formula & space group & case & theory & remark & result & measured \\
\hline
Ag₅Ba₂S₆Yb & C2/m, no. 12 & - & DFT-r2SCAN & - & nearest neighbours (Ag–S) 2.40 Å; nearest neighbours (Yb–S) 2.79 Å; nearest neighbours (Ba–S) 3.17 Å & - \\
Fe₂K₉O₇ & P2₁3, no. 198 & - & r2SCAN+U shifted to the HSE06 gap & - & refractive index at long wavelengths 1.73; electronic permittivity 2.98; refractive index at 589 nm 1.77; Abbe number 24; onset of direct absorption at 1 per μm 3.57 eV; computed onset above band gap 0.49 eV & - \\
IrO₅Ra₂ & Pnma, no. 62 & - & DFT-r2SCAN & - & free path beyond which half of the heat is carried at 300 K by the Boltzmann equation in r2SCAN 19.8 nm; share of the heat-carrying phonons' scattering that is by four-phonon collisions at 300 K by the Boltzmann equation in r2SCAN 6.8 % & - \\
VS₂/single-layer PbI₂ & - & - & r2SCAN+rVV10 with HSE06 band edges & this method failed a lab check: a barrier's change between two contacts, against spectra & hole barrier 1.281 eV & - \\
FeRh4Zn2Sn & P4/mmm & - & DFT-r2SCAN & - & states at the Fermi level 0.19 per eV per atom & - \\
C₁₈H₁₉N & C2, no. 5 & - & r2SCAN+rVV10 & - & bulk over shear modulus 2.35; longitudinal sound speed 3.67 km/s; transverse sound speed 1.91 km/s; mean sound speed 2.14 km/s; Debye temperature 309 K; minimum lattice thermal conductivity 0.98 W/(m K) & - \\
HfCo2Si2 & I4/mmm & - & DFT-r2SCAN & - & highest phonon energy 66 meV & - \\
B₂Ni₅O₁₀Zr & Pmc2₁, no. 26 & - & r2SCAN+U & - & field gradient Vzz (Zr) 9.07 ×10²¹ V/m²; field gradient's asymmetry (Zr) 0.75; quadrupole coupling size (Zr) 38.6 MHz; highest NQR line (Zr) 10.6 MHz & - \\
Bi₇F₁₁O₅ & C2, no. 5 & - & SCAN & - & volume 15 Å³/atom & volume = 14.85 Å³/atom (293 K, diffraction) \\
AlLaO₈Ta₂ & P2/m, no. 10 & - & PET-OMAD-S (machine-learned potential) & - & volume 12 Å³/atom & - \\
Se₄SnSr₃ & P4/mmm, no. 123 & - & r2SCAN with spin–orbit coupling & The undoped crystal's own electrons and holes change the coefficient by 10 μV/K or more up to 10¹⁸ per cm³ at 900 K, and the second set's often at heavier doping and lower temperature too. Those values hang on the gap, and on giving electrons and holes the same relaxation time. r2SCAN usually makes a gap too narrow. HSE06 gives these bands a gap of 0.96 eV & undoped Seebeck coefficient (600 K) 37 μV/K; undoped Seebeck coefficient (900 K) 17 μV/K & - \\
Pb2HfZrO6 & P4/mmm & on the lattice of Pb2HfTiO6 & DD-r2SCANH & - & computed smallest direct gap 3.770 eV & - \\
CaCu₂Ge₂Mg₂ & R3̄m, no. 166 & - & DFT-r2SCAN & - & plasma frequency 3.77 eV; rms Fermi velocity 7.04 ×10⁵ m/s; resistivity times mean free path 24.7 ×10⁻¹⁶ Ω m²; lowest plasma frequency 3.04 eV; highest plasma frequency 4.08 eV; resistivity times mean free path along best axis 21.5 ×10⁻¹⁶ Ω m² & - \\
a-N₅₇.₁₄Si₄₂.₈₆ & - & Yb_Si center & DFT-HSE06 & this method missed its lab check in oxides; a learned potential made the glass; often inside a band & standard deviation over sites of the vertical level above valence band (charge -1 to -2) 0.40 eV & - \\
C₃Ga₃Ti₄W₂ & C2/c, no. 15 & - & DFT-r2SCAN & - & states at Fermi level with spin-orbit coupling 0.31 per eV per atom & - \\
Pd₃Be in contact with HfO₂ & - & - & r2SCAN with HSE06 band edges & a learned potential made the glass; doubtful & hole barrier 3.199 eV & - \\
KRhRuCl6 & P312 & - & r2SCAN+rVV10 shifted to the HSE06 gap & - & refractive index at 589 nm (across c) 4.21; refractive index at 589 nm (along c) 2.23 & - \\
Ca3Pd2Cu & Pnma & - & DFT-r2SCAN & - & plasma frequency 2.56 eV; rms Fermi velocity 3.40 ×10⁵ m/s; resistivity times mean free path 27.9 ×10⁻¹⁶ Ω m²; lowest plasma frequency 2.28 eV; highest plasma frequency 2.70 eV; resistivity times mean free path along best axis 23.9 ×10⁻¹⁶ Ω m² & - \\
C₃Mo₂Pr₂ & P2₁/c, no. 14 & - & DFT-r2SCAN & - & plasma frequency 1.94 eV; rms Fermi velocity 2.55 ×10⁵ m/s; resistivity times mean free path 35.6 ×10⁻¹⁶ Ω m²; lowest plasma frequency 1.75 eV; highest plasma frequency 2.22 eV; resistivity times mean free path along best axis 28.1 ×10⁻¹⁶ Ω m² & - \\
As₂CaIn₂ (101̄1) surface & R3̄m, no. 166 & terminated by In over As & r2SCAN+rVV10 & - & outer atoms move out from slab middle (In) -0.36 Å & - \\
D03 Co₃Fe & - & calculated at 300 K & DFT-r2SCAN & metallic, and in good metals electrons carry most of the heat; the lattice part leaves out scattering by electrons, so may be too high & electronic thermal conductivity by Wiedemann Franz at 300 K (PBEsol) 200 W/(m K); lattice thermal conductivity 40 W/(m K); isotopically pure lattice thermal conductivity 41 W/(m K); lattice thermal conductivity in 100 nm grains 29 W/(m K); lattice thermal diffusivity 12 mm²/s; isochoric heat capacity 3.39 MJ/(m³ K); heat capacity weighted anharmonic linewidth percent of frequency 0.40 & - \\
HfO₆PbSr₂ & R3, no. 146 & - & QSGW & - & computed band gap 5.2 eV & - \\
Al₂AsB₃P₄ & R3m, no. 160 & - & DFT-HSE06 & - & computed band gap 1.2 eV & - \\
CuNiO₄Sn & Imma, no. 74 & - & r2SCAN+U & - & Neel temperature 51 K; mean field temperature 92 K; Curie Weiss temperature -62 K; magnon bandwidth 50 meV; fastest magnon speed 9.2 km/s; slowest magnon speed 4.2 km/s & - \\
Ge₄Ni₃Rh & Pm, no. 6 & - & DFT-r2SCAN & - & interband ε2 (3 eV) 16; interband ε2 (5 eV) 13 & - \\
NO₂YZr & Pna2₁, no. 33 & - & DFT-r2SCAN & - & shear modulus 98 GPa; Young's modulus 251 GPa & - \\
TlCuSbSe3 & P21/m & - & r2SCAN+rVV10 & - & mean interband ε2 from 800 to 2500 nm 9.7 & - \\
Gd₂Hf₂O₇ & C2/m, no. 12 & calculated at 600 K & DFT-r2SCAN & - & cubic forces at classical thermal displacements percent of harmonic 21; four phonon percent of heat carrying phonons scattering 17; tunnelling percent of conductivity 16 & - \\
MnPd₄Zn₅ & P4/mmm, no. 123 & - & DFT-r2SCAN & - & resistivity times mean free path along worst axis 24.5 ×10⁻¹⁶ Ω m² & - \\
Ca5Si3 on Ge(001) & - & - & DFT-r2SCAN & - & interface energy -0.13 J/m² & - \\
Ca8PdAu2 & C2/m & - & DFT-r2SCAN & - & plasma frequency 2.96 eV; rms Fermi velocity 3.48 ×10⁵ m/s; resistivity times mean free path 21.2 ×10⁻¹⁶ Ω m²; lowest plasma frequency 2.82 eV; highest plasma frequency 3.14 eV; resistivity times mean free path along best axis 19.1 ×10⁻¹⁶ Ω m² & - \\
In4AlP4Sb & Imm2 & +1.5% biaxial strain in the (001) plane & DFT-r2SCAN & - & longest distance from Al to its first shell of neighbours 2.442 Å; strain normal to the (001) plane -1.669 % & - \\